{"compound": "AsGaGeSe", "space_group": "P3m1", "system": "positive charge carriers (holes)", "method": "HSE06 + SOC", "highest power factor over relaxation time (300 K) [×10¹⁰ W/(m K² s)]": 4.5, "highest power factor over relaxation time (600 K) [×10¹⁰ W/(m K² s)]": 12, "highest power factor over relaxation time (900 K) [×10¹⁰ W/(m K² s)]": 21}
{"compound": "Gd2OSe2", "space_group": "Pnma", "method": "Meep, on r²SCAN with the gap of HSE06", "wire-grid extinction ratio at 365 nm [dB]": 6.1, "wire-grid transmittance at 365 nm [%]": 87}
{"compound": "In2Yb", "space_group": "P63/mmc", "method": "DFT-r2SCAN", "nearest neighbours (In–In) [Å]": 2.91, "nearest neighbours (Yb–In) [Å]": 3.22}
{"compound": "AsLu2O2", "space_group": "I4/mmm", "method": "SevenNet-0 (machine-learned potential)", "elastic constant C11 [GPa]": 106.4, "elastic constant C12 [GPa]": 69.84, "elastic constant C13 [GPa]": 11.74, "elastic constant C33 [GPa]": 71.59, "elastic constant C44 [GPa]": 0.03}
{"compound": "SrRu1.5As0.5O6", "space_group": "P-31m", "system": "random mixed crystal", "method": "DFT-r2SCAN", "energy of formation [eV/atom]": -1.73}
{"compound": "NdHgPO", "space_group": "R-3m", "method": "DFT-PBEsol", "energy of formation [eV/atom]": -1.61}
{"compound": "CuIn5S4Se4", "space_group": "P-42m", "method": "r²SCAN+rVV10", "rms displacement at 298 K (Cu, c) [Å]": 0.150, "rms displacement at 298 K (Cu, perpendicular to c) [Å]": 0.165, "rms displacement at 298 K (In, c) [Å]": 0.120, "rms displacement at 298 K (In, perpendicular to c) [Å]": 0.115, "rms displacement at 298 K (Se, c) [Å]": 0.113, "rms displacement at 298 K (Se, perpendicular to c) [Å]": 0.114}
{"compound": "Fe2Ni5Si", "space_group": "Pbam", "method": "DFT-r2SCAN", "states at the Fermi level [per eV per atom]": 0.81}
{"compound": "sodium cyanamide (Na2CN2)", "space_group": "C2/m", "system": "(100) facet, 11.8 Å thin film", "method": "rev-vdW-DF2", "remark": "doubtful: it includes the strain energy of another functional's geometry", "surface energy [J/m2]": 0.73}
{"compound": "H6VY", "space_group": "C2/m", "method": "DFT-HSE06", "theoretical band gap [eV]": 0.00}
{"compound": "Sr2AlGeP", "space_group": "P21/m", "system": "at 600 K", "method": "r²SCAN+rVV10", "median speed (heat carriers along the worst direction) [km/s]": 1.5, "median lifetime (heat carriers along the worst direction) [ps]": 7.5}
{"compound": "GaS9Y5", "space_group": "P-1", "method": "r²SCAN+rVV10", "energy above hull [meV/atom]": 30, "cohesive energy [eV/atom]": 5.63, "density [g/cm³]": 3.52}
{"compound": "Cd2ClP3", "space_group": "C2/c", "method": "HSE06 + SOC", "undoped Seebeck coefficient (best conducting, 900 K) [μV/K]": -214, "undoped Seebeck coefficient (second, 900 K) [μV/K]": -674, "undoped Seebeck coefficient (third, 900 K) [μV/K]": -281}
{"compound": "Br3CdTl", "space_group": "Pnma", "method": "r²SCAN+rVV10", "vibrational free energy (50 K) [meV/atom]": 13, "vibrational free energy (100 K) [meV/atom]": 3, "vibrational free energy (200 K) [meV/atom]": -32, "vibrational free energy (298 K) [meV/atom]": -79, "vibrational free energy (600 K) [meV/atom]": -269, "vibrational free energy (1000 K) [meV/atom]": -581}
{"compound": "ordered Ba0.5Sr0.5Zn", "space_group": "P4/mmm", "method": "DFT-r2SCAN", "colour CIELAB (L*)": 83, "colour CIELAB (a*)": 0.00, "colour CIELAB (b*)": -2, "colour CIELAB (C*)": 2}
{"compound": "NASICON NaO12P3Sn2", "space_group": "R-3c", "system": "Na-site vacancy (VNa), Δμ at the growth limit of lowest defect ΔHf", "method": "r²SCAN with HSE06 band edges", "formation energy with Fermi level at valence band top (charge 0) [eV]": 2.79, "formation energy with Fermi level at valence band top (charge -1) [eV]": 2.99}
{"compound": "AsLa2Te", "space_group": "P4/mmm", "system": "keeping the La2AsSe lattice", "method": "AM05", "lowest optical phonon at the zone centre (negative if imaginary) [cm⁻¹]": 64.67}
{"compound": "CrVO4-type titanium(III) phosphate", "space_group": "Cmcm", "method": "r²SCAN+U", "bulk modulus [GPa]": 106, "lab value": "bulk modulus 72 GPa (single crystal, room-temperature X-ray diffraction under pressure)"}
{"compound": "Zn2Cd2Se3Te", "space_group": "Pm", "method": "DFT-PBEsol", "lowest optical phonon at the zone centre (negative if imaginary) [cm⁻¹]": 21.27}
{"compound": "Ti7WN8", "space_group": "Fm-3m", "method": "r²SCAN+rVV10", "energy of formation [eV/atom]": -1.79}
{"compound": "HfNi4Pt", "space_group": "F-43m", "method": "DFT-PBEsol", "density of states within about 0.4 eV of the Fermi level [states/eV per atom]": 1.100}
{"compound": "CoNNi2Pt", "space_group": "P4/mmm", "method": "r²SCAN + SOC", "orbital moments (spins along a, N) [μB]": 0.004}
{"compound": "Ge2Rh2Sc", "space_group": "I4/mmm", "method": "DFT-r2SCAN", "mean interband ε2 from 800 to 2500 nm": 29}
{"compound": "O5Sr2Y2", "space_group": "Cmce", "system": "(100) facet", "method": "DFT-r2SCAN", "surface ionization energy [eV]": 2.25}